HSF in #81 | r²SCAN+D4 | volume per atom: 13.2 Å³ per atom
Al2PAs in #156 | PET-OMat-S+D3(BJ) (machine-learned potential) | volume per atom: 21.5 Å³ per atom
ZrWN in #156 | DFT-LDA | volume per atom: 13.5 Å³ per atom
BiInSe3 in #160 | HSE06+D3 | volume per atom: 28.1 Å³ per atom
SrMgBiSb in #129 | r2SCAN meta-GGA | volume per atom: 31.4 Å³ per atom
Zr2NbCN2 in #107 | DFT (PBE) | volume per atom: 11.9 Å³ per atom
ScPt2Si in #63 | r²SCAN+rVV10 | volume per atom: 15.7 Å³ per atom
ScTaC2 in #141 | DFT (PBE) | volume per atom: 11.7 Å³ per atom
V2O5 in Fdd2 | r2SCAN meta-GGA | volume per atom: 19.2 Å³ per atom [measured: V2O5 (Pmmn): volume 12.65 Å³/atom (diffraction)]
Ca3Ga4As in #166 | r2SCAN meta-GGA | volume per atom: 22.7 Å³ per atom
ScIrBi in #216 | DFT (PBE) | volume per atom: 22.8 Å³ per atom
A15 trichromium silicide | r2SCAN meta-GGA | volume per atom: 11.5 Å³ per atom [measured: volume 11.81 Å³/atom (diffraction)]
shannonite (dilead oxide carbonate) | r²SCAN+rVV10 | volume per atom: 15.1 Å³ per atom [measured: volume 15.43 Å³/atom (diffraction)]
cubic zinc telluride, at 2 GPa | LAK | volume per atom: 29.1 Å³ per atom [measured: ZnTe (F-43m) at ambient pressure: volume 28.22 Å³/atom (diffraction)]
HfTi2Ta2NbN6 in Pmm2 | DFT (PBE) | volume per atom: 10.6 Å³ per atom
rutile SnO2 in P42/mnm, -3% biaxial strain in the (001) plane | AM05+SOC | volume per atom: 11.8 Å³ per atom [measured: unstrained SnO2 (P42/mnm): volume 11.92 Å³/atom (diffraction)]
Li2Pt3S4 in Immm | r2SCAN meta-GGA | volume per atom: 17.1 Å³ per atom
GdNiC2 in #38 | r2SCAN meta-GGA | volume per atom: 12.4 Å³ per atom
RbO3Cl in R3m | SevenNet-l3i5+D3(BJ) (machine-learned potential) | volume per atom: 17.8 Å³ per atom [measured: volume 17.51 Å³/atom (diffraction)]
zinc-blende aluminium phosphide | DFT (PBE) | volume per atom: 20.9 Å³ per atom
CsNaO in #31 | r²SCAN+rVV10 | volume per atom: 22.4 Å³ per atom
Cd2STe in #115 | Stillinger-Weber (force field) | volume per atom: 29.1 Å³ per atom
lithium hydrogen sulfide in #9 | r²SCAN+rVV10 | volume per atom: 15.3 Å³ per atom [measured: LiSH (Ama2): volume 15.90 Å³/atom (diffraction)]
LaAuCdP2 in P3m1 | r2SCAN meta-GGA | volume per atom: 22.7 Å³ per atom
TaCo2IrH in P4/mmm | r2SCAN meta-GGA | volume per atom: 10.7 Å³ per atom
MgTeCl6 in #162 | r²SCAN+rVV10 | volume per atom: 26.7 Å³ per atom
AuBe in P213 | DFT (PBE) | volume per atom: 13.1 Å³ per atom [measured: volume 12.71 Å³/atom (diffraction)]
SmNbO4 in P21/c | r2SCAN meta-GGA | volume per atom: 12.9 Å³ per atom
Sc4Zr4Pt7Cu in P-43m | r2SCAN meta-GGA | volume per atom: 18.1 Å³ per atom
SrHgS2 in R-3m | HSE06 hybrid DFT | volume per atom: 34.2 Å³ per atom
CaEuS2 in #123 | r2SCAN meta-GGA | volume per atom: 24.3 Å³ per atom
LaZn5 in P6/mmm | DFT (PBE) | volume per atom: 17.6 Å³ per atom [measured: volume 18.36 Å³/atom (296 K, diffraction)]